Calculated properties

SrZnOTe (space group P63mc); r²SCAN; theoretical min. direct gap 2.48 eV; theoretical band gap in the presence of spin-orbit coupling 2.22 eV
SrGd2O4 (space group Pnma); HSE; theoretical min. direct gap 5.07 eV
LaCuOSe (space group P4/nmm); HSE; theoretical min. direct gap 2.72 eV; vs measured: band gap = 2.8 eV (powder, diffuse reflectance absorption edge)
Mg2HgCdS4 (space group I-42m); HSE; theoretical min. direct gap 2.58 eV; theoretical band gap in the presence of spin-orbit coupling 2.56 eV
K4IrO5 (space group I4); r²SCAN; theoretical min. direct gap 1.18 eV; theoretical band gap in the presence of spin-orbit coupling 0.84 eV
InNpCl5 (space group C2/c); HSE; theoretical min. direct gap 2.50 eV
ErNbO4 (space group C2/c); GW (G0W0@r2SCAN) (remark: 4f levels left out); theoretical min. direct gap 5.92 eV; Z(VBM) 0.77; Z(CBM) 0.80
LiLa2NpS6 (space group P21/c); HSE; theoretical min. direct gap 1.84 eV
tetragonal BaWO4; r2SCAN0; theoretical min. direct gap 7.63 eV
NaAlGe2P4 (space group I-4); HSE; theoretical min. direct gap 1.60 eV; density ρ 3.04 g/cm³
RbEuBeF6 (space group P21/m); HSE; theoretical min. direct gap 5.40 eV
PbVWO6 (space group C2); HSE; theoretical min. direct gap 2.52 eV; theoretical band gap in the presence of spin-orbit coupling 2.31 eV
NaAuS3 (space group C2/c); HSE; theoretical min. direct gap 2.73 eV; theoretical band gap in the presence of spin-orbit coupling 2.32 eV; theoretical SOC-corrected minimum direct gap 2.70 eV
CdBeSe2 (space group Pmc21); GW (G0W0@r2SCAN); theoretical min. direct gap 2.89 eV; Z(VBM) 0.79; Z(CBM) 0.81; theoretical band gap in the presence of spin-orbit coupling 2.84 eV; theoretical SOC-corrected minimum direct gap 2.84 eV
Rb2MgThTe4 (space group P2/m); HSE; theoretical min. direct gap 1.83 eV; theoretical band gap in the presence of spin-orbit coupling 1.63 eV; theoretical SOC-corrected minimum direct gap 1.63 eV
LiSrTa2O6F (space group Imma); HSE; theoretical min. direct gap 5.62 eV; theoretical band gap in the presence of spin-orbit coupling 5.22 eV; theoretical SOC-corrected minimum direct gap 5.45 eV